DFT results

## YPdSi<sub>3</sub> (space group #10)
r2SCAN results
energy above hull: 42 meV/atom
cohesive energy: 5.12 eV/atom
states at Fermi level: 0.21 per eV per atom
unenhanced Sommerfeld coefficient: 2.50 mJ/(mol K²)
density: 5.21 g/cm³

## La<sub>3</sub>Mg<sub>7</sub>Pt<sub>4</sub> (space group #12)
r2SCAN results
energy above hull: 36 meV/atom
cohesive energy: 4.09 eV/atom
states at Fermi level: 0.62 per eV per atom
unenhanced Sommerfeld coefficient: 20.3 mJ/(mol K²)
density: 7.28 g/cm³
formation energy with spin-orbit coupling: -0.750 eV/atom

## LaZn2Sn2 (space group Cmcm)
r2SCAN results
energy above hull: 76 meV/atom
cohesive energy: 3.09 eV/atom
states at Fermi level: 0.30 per eV per atom
unenhanced Sommerfeld coefficient: 3.55 mJ/(mol K²)
density: 7.17 g/cm³
formation energy with spin-orbit coupling: -0.416 eV/atom

## YScP<sub>2</sub> (space group #166)
r2SCAN results
energy above hull: 20 meV/atom
cohesive energy: 5.49 eV/atom
states at Fermi level: 0.09 per eV per atom
unenhanced Sommerfeld coefficient: 0.88 mJ/(mol K²)
density: 3.90 g/cm³

## Zr<sub>2</sub>Ti<sub>3</sub>Ni<sub>4</sub> (space group #14)
r2SCAN results
energy above hull: 43 meV/atom
cohesive energy: 5.24 eV/atom
states at Fermi level: 0.89 per eV per atom
unenhanced Sommerfeld coefficient: 18.81 mJ/(mol K²)
density: 6.73 g/cm³

## Ce<sub>2</sub>Ni<sub>3</sub>Si<sub>5</sub> (space group #72)
r2SCAN results
energy above hull: 0.0 meV/atom
cohesive energy: 5.31 eV/atom
states at Fermi level: 0.64 per eV per atom
unenhanced Sommerfeld coefficient: 15.0 mJ/(mol K²)
density: 6.34 g/cm³
expt.: Sommerfeld coefficient = 124 mJ/(mol K²) (roughly, from 2 to 20 K, from the heat capacity)

## Sr<sub>2</sub>MgPtO<sub>6</sub> (space group #148)
r2SCAN results
energy above hull: 0.0 meV/atom
cohesive energy: 4.91 eV/atom
states at Fermi level: 0.33 per eV per atom
unenhanced Sommerfeld coefficient: 7.8 mJ/(mol K²)
density: 6.62 g/cm³
formation energy with spin-orbit coupling: -2.130 eV/atom

## La<sub>4</sub>Co<sub>3</sub>Al<sub>16</sub> (space group #123)
r2SCAN results
energy above hull: 98 meV/atom
cohesive energy: 4.19 eV/atom
states at Fermi level: 0.22 per eV per atom
unenhanced Sommerfeld coefficient: 12.0 mJ/(mol K²)
density: 4.44 g/cm³

## Mo<sub>4</sub>Mn<sub>3</sub> (space group #191)
r2SCAN results
energy above hull: 108 meV/atom
cohesive energy: 4.49 eV/atom
states at Fermi level: 0.58 per eV per atom
unenhanced Sommerfeld coefficient: 9.59 mJ/(mol K²)
density: 9.09 g/cm³

## BaFe<sub>2</sub>Si<sub>2</sub> (space group #139)
r2SCAN results
energy above hull: 139 meV/atom
cohesive energy: 4.36 eV/atom
states at Fermi level: 0.36 per eV per atom
unenhanced Sommerfeld coefficient: 4.30 mJ/(mol K²)
density: 4.99 g/cm³

## ScPd<sub>3</sub>Pt (space group #12)
r2SCAN results
energy above hull: 95 meV/atom
cohesive energy: 5.09 eV/atom
states at Fermi level: 0.55 per eV per atom
unenhanced Sommerfeld coefficient: 6.50 mJ/(mol K²)
density: 11.77 g/cm³
formation energy with spin-orbit coupling: -0.674 eV/atom

## CuAlSi (space group #216)
r2SCAN results
energy above hull: 64 meV/atom
cohesive energy: 4.15 eV/atom
states at Fermi level: 0.21 per eV per atom
unenhanced Sommerfeld coefficient: 1.50 mJ/(mol K²)
density: 4.44 g/cm³